First-principles data

[r2SCAN+rVV10] rhombohedral GeP (R3m): isochoric heat capacity (50 K) = 10.6 J/(mol K), isochoric heat capacity (100 K) = 22.8 J/(mol K), isochoric heat capacity (200 K) = 37.8 J/(mol K), isochoric heat capacity (298 K) = 43.6 J/(mol K), isochoric heat capacity (600 K) = 48.2 J/(mol K), isochoric heat capacity (1000 K) = 49.2 J/(mol K); vs expt.: GeP (C2/m): heat capacity 44.36 J/(mol K) (298.15 K, low-temperature calorimetry)